First-principles data

formula & symmetry & case & theory & remark & result & measured \\
\hline
CaRhF$_{5}$ (calcium rhodium fluoride) & C2/c & - & r2SCAN meta-GGA & - & electron effective mass 1.90 mₑ & - \\
YAgOTe & P4/nmm & - & r2SCAN shifted to the HSE06 gap & - & calculated absorption onset energy minus bandgap 0.13 eV; photon energy at which the direct absorption coefficient reaches 10 μm⁻¹ 2.66 eV; α at 589 nm (direct transitions only) 0.00 per μm; theoretical maximum power conversion efficiency of a 0.5 μm thick solar cell from direct absorption 16.4 % & - \\
Cu$_{6}$ZnFe$_{2}$Sn$_{3}$S$_{12}$ & I-4 & - & r2SCAN meta-GGA & - & atomic volume 19.8 Å3/atom & - \\
ordered In$_{0.2}$Sc$_{0.4}$Al$_{0.4}$N & Imm2 & - & GGA-PBEsol & - & average electronic part of the relative permittivity 6.175; mean long-wavelength refractive index 2.485 & - \\
BaPdTe (barium palladium telluride) & I4$_{1}$md & Te-site Br ($\mathrm{Br_{Te}}$), in the growth regime where the defect forms most readily & r2SCAN+rVV10 with HSE06 band edges & - & formation energy in the +1 charge state with the Fermi level at the valence band maximum 1.02 eV; formation energy in the 0 charge state with the Fermi level at the valence band maximum 2.09 eV & - \\
MgV2O4 & P-1 & - & r2SCAN meta-GGA & - & average vanadium spin moment with its induced spin polarisation included 1.86 Bohr magnetons & - \\
TiTaB$_{2}$ (titanium tantalum boride) & Amm2 & - & SevenNet-l3i5 (machine-learned potential) & - & Voigt–Reuss–Hill shear modulus 142.1 GPa; aggregate Young's modulus Y (VRH) 352.5 GPa; Poisson's ratio (Hill) 0.240; aggregate compressional wave velocity V$_{P}$ 6.637 km/s; aggregate shear-wave velocity V$_{S}$ 3.880 km/s; elastic Debye temperature θ$_{D}$ 575.8 K & - \\
Y$_{8}$Bi$_{3}$Te$_{4}$Se & R-3m & - & r2SCAN+rVV10 & - & electric field gradient V$_{zz}$ at Bi -4.15 ×10²¹ V/m²; Bi-site field-gradient asymmetry parameter 0.08; magnitude of e²qQ/h at the Bi site 42.3 MHz; highest Bi NQR frequency 7.05 MHz; electric field gradient V$_{zz}$ at Se 1.27 ×10²¹ V/m²; Se-site field-gradient asymmetry parameter 0.00 & - \\
Lu$_{5}$Pd$_{2}$Sb (lutetium palladium antimonide) & I4/mcm & - & r2SCAN meta-GGA & - & atomic volume 23.7 Å3/atom & - \\
V$_{3}$RuNi$_{3}$Si$_{5}$ (vanadium ruthenium nickel silicide) & R3m & vanadium-site Ta ($\mathrm{Ta_{V}}$) (site 2 of 3), substituted fraction x = 1/9 & r2SCAN+rVV10 & - & near-Fermi-level density of states (DOS, window half-width ≈ 0.4 eV) 0.450 states/eV per atom; electron spin polarization in an energy window around E$_{F}$ 4.88 %; total magnetic moment per cell 6.139 Bohr magnetons; largest single-site spin moment (m$_{max}$) 0.991 Bohr magnetons & - \\
EuGdV$_{2}$O$_{8}$ (europium gadolinium vanadium oxide) & I-4m2 & - & r2SCAN meta-GGA & - & net magnetic moment μ 0.00 μB/atom & - \\
SrAgGe$_{2}$ (strontium silver germanide) & P2$_{1}$/m & - & r2SCAN meta-GGA & - & atomic volume 23.1 Å3/atom & - \\
K$_{2}$GeCl$_{4}$F$_{2}$ & C2/m & - & r2SCAN meta-GGA & - & shortest Ge–F bond length 1.80 Å; shortest Ge–Cl bond length 2.30 Å; shortest K–F bond length 2.78 Å & - \\
CeRhZn2 & Cmcm & (112) surface & r2SCAN meta-GGA & - & work function φ 3.50 eV & - \\
wurtzite GaN & P6$_{3}$mc & As–Sc defect pair ($\mathrm{As_{N}}$–$\mathrm{Sc_{Ga}}$) & HSE06 hybrid DFT & - & complex binding energy (positive if bound) for p-type limit, E$_{F}$ = E$_{v}$ -0.01 eV; complex binding energy (positive if bound) for E$_{F}$ = E$_{v}$ + E$_{g}$/2 -0.15 eV; complex binding energy (positive if bound) for n-type limit, E$_{F}$ = E$_{c}$ -0.15 eV; complex binding energy (positive if bound) for neutral defects -0.15 eV & - \\
Sb(0001) grown on Sb$_{2}$S$_{3}$(100) & - & - & r2SCAN+rVV10 & this method failed a lab check: work of separation & work of separation W$_{sep}$ 0.253 J m⁻² & - \\
NbRh & Pmma & - & HSEsol & - & atomic volume 15.1 Å3/atom & NbRh (P4/mmm): volume 15.38 Å³/atom (diffraction) \\
CoPd$_{5}$ intermetallic & Cmmm & (100) face, film thickness 7.6 Å & GGA-PBEsol & - & net magnetic moment μ 0.66 μB/atom & - \\
ScNb$_{2}$Mn$_{3}$ intermetallic & P4/mmm & - & GGA-PBEsol & - & net magnetic moment μ 0.20 μB/atom & - \\
Sc$_{3}$Ir$_{2}$In$_{3}$ intermetallic & P-62m & (10-10) face, film thickness 6.4 Å & r2SCAN+D3(BJ)-ATM+SOC & - & near-Fermi-level density of states (DOS, window half-width ≈ 0.2 eV) 0.755 states/eV per atom & - \\
Cs3LaH6 & Fm-3m & - & PBEsol ΔSCF, scaled to measurement & - & estimated lowest 4f→5d absorption energy of Ce³⁺ 2.30 eV & - \\
Ag$_{2}$VPO$_{6}$ & C2/m & at 6 GPa & GGA-PBEsol & - & calculated direct band gap 1.723 eV & - \\
OsP$_{2}$(101) grown on Cu$_{2}$CdSiTe$_{4}$(001) & - & - & r2SCAN+rVV10 & - & work of separation W$_{sep}$ 1.38 J m⁻²; minimum interfacial distance 2.32 Å; interfacial dipole shift 0.714 eV & - \\
Pd$_{3}$Bi$_{2}$ intermetallic & Ibam & - & r2SCAN meta-GGA & - & atomic volume 20.6 Å3/atom & - \\